B5PS (space group No. 186) by r²SCAN with the gap of HSE06, with independent particles → highest principal long-wave refractive index 2.71, energy of the single oscillator that stands for its dispersion 6.7 eV
Y2Co2Ga intermetallic (space group No. 127), V_{Y}^{0}, 30-atom simulation cell by HSE06 → density of states within about 0.4 eV of the Fermi level 0.484 states/eV per atom, spin polarisation near the Fermi level -14.01 %, net spin moment of the cell 16.16 μB, largest spin moment on one atom 1.934 μB
VRh intermetallic (space group No. 123), [100] axis strained uniaxially by +1% by LDA → volume 13.0 Å³ per atom; vs experimental value: unstrained VRh (P4/mmm): volume 13.58 Å³/atom (diffraction)
C11H11ClN2O6S (space group P-1) by r²SCAN+rVV10 → electrons per atom (filled shells, N 2p) 3.6, band centre from the valence band top (filled shells, N 2p) -6.06 eV, electrons per atom (filled shells, S 3p) 1.5, band centre from the valence band top (filled shells, S 3p) -7.36 eV, electrons per atom (filled shells, Cl 3p) 1.4, band centre from the valence band top (filled shells, Cl 3p) -7.62 eV